## NaLaS2 (R-3m), at 4.5 GPa
PBE+D3 results
volume: 23.1 Å³/atom

## In2NAs (P-4m2, tetragonal)
PBEsol results
lowest optical phonon at the zone centre (negative if imaginary): 72.04 cm⁻¹

## LaBiTe3 (R-3m)
r2SCAN+rVV10 results
density: 6.50 g/cm³
energy above competing phases: 95 meV/atom
cohesive energy: 3.84 eV/atom

## TaTeSe (R3m, rhombohedral)
optB86b-vdW results
barrier to sliding: 2.22 meV/Å²
barrier to sliding, at the harder gap if there are two: 2.22 meV/Å²

## MgRb2I4 (I4/mmm, tetragonal)
r2SCAN results
volume: 44.1 Å³/atom

## Cs2TeO3 (P321, trigonal)
r2SCAN, of the electrons alone, at long wavelengths results
birefringence: 0.036
refractive index: 1.697

## rock-salt TaC (Fm-3m, cubic), at p = 5 GPa
PET-OMAD-S (machine-learned potential) results
volume: 10.8 Å³/atom
measured: TaC (Fm-3m) at ambient pressure: volume = 11.04 Å³/atom (diffraction)

## MoNb2CN2 (P-6m2, hexagonal)
PBEsol results
lowest optical phonon at the zone centre (negative if imaginary): 162.8 cm⁻¹
resistivity from phonons at 300 K (in the basal plane): 22.41 μΩ cm
electron-phonon coupling constant λ: 0.263
electrons' mean free path at 300 K: 7.307 nm